Calculated properties

ZrMo5Ge2 (P-4m2) was studied in r2SCAN, where its calculated VBM–CBM gap equals 0.00 eV.
Ca3Rh2As4 (C2/m) was studied in HSE06, where its calculated VBM–CBM gap equals 0.00 eV.
Within HSE06, TlBi2ScO6 (R3) is found to have a calculated VBM–CBM gap of 3.62 eV.
Within HSE06, germanium ditelluride (I-42d) is found to have a calculated VBM–CBM gap of 0.79 eV. Experiment gives GeTe2 (phase not stated) an optical gap of 0.84 eV (film, annealed at 80 °C, partly crystallised, Tauc plot).
Within HSE06, RbLiSi2O5 (P2_1) is found to have a calculated VBM–CBM gap of 6.61 eV.
A (10-11)-oriented slab of AgCu2Sn4 (thickness t ≈ 7 Å (ordered-cell indices), Bi substitution at the outermost Sn sites) was studied in r2SCAN, where its calculated VBM–CBM gap equals 0.00 eV.
Within HSE06, C4H4Br4O4Pb3 (Pbcn) is found to have a calculated VBM–CBM gap of 4.14 eV. In the lab, C4H4Br4O4Pb3 (Pbcn) shows an optical gap of 3.71 eV (at an unstated temperature, from a Tauc plot of absorption).
Within r2SCAN, hexagonal Mn3Ge (P6_3/mmc) is found to have a calculated VBM–CBM gap of 0.00 eV. When Mn3Ge (phase not stated) is measured, the band gap is 0 eV (a metal, no gap).
C9H6BrClS (P2_1/c) was studied in HSE06, where its calculated VBM–CBM gap equals 3.95 eV.
Within DD-RSH-CAM, wolframite-type magnesium tungsten oxide is found to have a calculated VBM–CBM gap of 5.90 eV. In the lab, MgWO4 (P2/c) shows a band gap of 4.06 eV (wolframite, direct, optical absorption).
coesite (SiO2) (C2/c) was studied in GW (G₀W₀@r2SCAN), where its calculated VBM–CBM gap equals 9.54 eV. In the lab, SiO2 (amorphous) shows a band gap of 8.9 eV (approximate).
Within LAK, BeCu2GeS4 (I-4) is found to have a calculated VBM–CBM gap of 1.64 eV.